When Mo4ReS9Te (space group Cm) is calculated with rVV10, the mean atomic volume is 19.4 Å^3/atom. We ran r²SCAN+rVV10 on SrCoZnP (space group P4/nmm) and found that its mean atomic volume is 19.7 Å^3/atom. We ran r²SCAN+rVV10 on Rb9O2 (space group P21/m) and found that its mean atomic volume is 59.5 Å^3/atom. Measurements on it find a volume of 60.22 Å³/atom (diffraction). When ScRbC2O6 (space group R-3) is calculated with HSE06, the mean atomic volume is 13.9 Å^3/atom.